{"compound": "CCrN3V3", "space_group": "No. 187", "system": "spin polarisation off", "method": "DFT-PBE", "volume [Å³/atom]": 8.6}
{"compound": "SiGe", "space_group": "P21/m", "system": "-1% biaxial strain in the (001) plane", "method": "hybrid DFT (HSE06)", "remark": "doubtful: the step to a band edge, which was taken from another method's bands, may not hold here", "calculated smallest direct gap [eV]": 1.034}
{"compound": "zinc-blende InP", "space_group": "No. 216", "system": "+2% strain along [111], no Poisson relaxation", "method": "LAK", "calculated smallest direct gap [eV]": 1.166, "experiment": "unstrained InP (zincblende, F-43m): band gap = 1.34 eV (300 K, direct)"}
{"compound": "HgO4Si2", "space_group": "No. 166", "method": "hybrid DFT (HSE06)", "calculated band gap [eV]": 1.62}
{"compound": "InLiSiTe4", "space_group": "No. 82", "method": "r²SCAN+rVV10", "density [g/cm³]": 4.92, "energy above competing phases [meV/atom]": 9, "cohesive energy [eV/atom]": 3.19}
{"compound": "AlCd2HgNa4", "space_group": "No. 115", "system": "spin polarisation off", "method": "DFT (r2SCAN)", "density [g/cm³]": 4.93, "cohesive energy [eV/atom]": 1.40, "states at Fermi level [per eV per atom]": 0.34}
{"compound": "Ga2STe", "space_group": "No. 46", "method": "HSE06@PBE", "calculated band gap [eV]": 0.47}
{"compound": "O4PRhSn3", "space_group": "No. 146", "method": "hybrid DFT (HSE06)", "calculated band gap [eV]": 1.02}
{"compound": "InS", "space_group": "P4122", "method": "r²SCAN+rVV10", "density-of-states mass of the electrons [mₑ]": 1.06, "electron mass in the lightest direction [mₑ]": 0.16, "electron mass in the heaviest direction [mₑ]": 0.76, "electrons' distance to the next band at their edge [eV]": 0.00, "density-of-states mass of the holes [mₑ]": 0.92, "hole mass in the lightest direction [mₑ]": 0.28, "experiment": "InS (orthorhombic, Pnnm): electron mass = 0.4 m_e"}
{"compound": "Cr2MoO8W", "space_group": "No. 5", "method": "DFT (r2SCAN)", "density [g/cm³]": 5.04, "energy above competing phases [meV/atom]": 213, "cohesive energy [eV/atom]": 5.72}
{"compound": "GeSn5N8", "space_group": "F-43m", "method": "LAK", "calculated widest gap near the Fermi level [eV]": 1.145, "calculated gap between filled and empty levels [eV]": 1.145}
{"compound": "SnSe with 35% SnS, doped with 10^17 cm⁻³ Na, grown at 480 °C with anion share 1", "method": "VASP (PBEsol with hybrid band edges)", "log10 of the holes per cm³": 19.05, "log10 of the compensating charge per cm³": 12.93, "log10 of the solubility per cm³": 20.07, "supersaturation [eV]": -0.639}
{"compound": "HfZr2CN2", "space_group": "P-3m1", "method": "DFT (r2SCAN)", "elastic constant C33 [GPa]": 440.7, "elastic constant C44 [GPa]": 185.4, "Drude plasma energy (mean over directions) [eV]": 6.418, "Drude plasma energy (in the basal plane) [eV]": 6.766, "Drude plasma energy (along c) [eV]": 5.655, "resistivity times mean free path, ρλ (mean over directions) [10⁻¹⁶ Ω m²]": 10.33}
{"compound": "Cs2O7PbTa2", "space_group": "No. 44", "method": "DFT (r2SCAN)", "density [g/cm³]": 7.95, "energy above competing phases [meV/atom]": 18, "cohesive energy [eV/atom]": 5.90}
{"compound": "PtS2", "space_group": "No. 164", "system": "two-dimensional crystal, 3 ML", "method": "PW91", "remark": "doubtful: it includes the strain energy of another functional's geometry", "cleavage energy [J/m2]": -0.23}
{"compound": "HMgNa3O8P2", "space_group": "No. 2", "method": "hybrid DFT (HSE06)", "volume [Å³/atom]": 10.9, "experiment": "volume = 10.91 Å³/atom (293 K, diffraction)"}
{"compound": "L12 Cu3Pd", "method": "vdW-DF-cx", "density of states within about 0.2 eV of the Fermi level [states/eV per atom]": 0.358}
{"compound": "Na3Se4V", "space_group": "No. 217", "method": "DFT-PBEsol", "remark": "without LO-TO splitting", "highest zone-center phonon [cm-1]": 343}
{"compound": "F4KOPa", "space_group": "No. 12", "method": "hybrid DFT (HSE06)", "calculated band gap [eV]": 5.41}
{"compound": "CuInLa2O6", "space_group": "No. 14", "method": "DFT (r2SCAN)", "largest atomic moment [μB]": 1.00, "magnetisation [T]": 0.00, "lead of parallel spins over the best other order [meV per magnetic atom]": -24}
{"compound": "Ca2Hg3Tl3", "space_group": "No. 224", "method": "DFT (r2SCAN)", "magnetic moment [μB/atom]": 0.00}
{"compound": "GeSi2Sn", "space_group": "No. 42", "method": "DFT-PBEsol", "elastic Debye temperature [K]": 319.6}
{"compound": "KLiSe", "space_group": "No. 129", "system": "cell parameters taken from KLiTe", "method": "DFT-PBEsol", "remark": "without LO-TO splitting", "highest zone-center phonon [cm-1]": 324}
{"compound": "Al2TaW", "space_group": "No. 123", "method": "DFT (r2SCAN)", "lowest optical phonon at the zone centre (negative if imaginary) [cm⁻¹]": 80.21}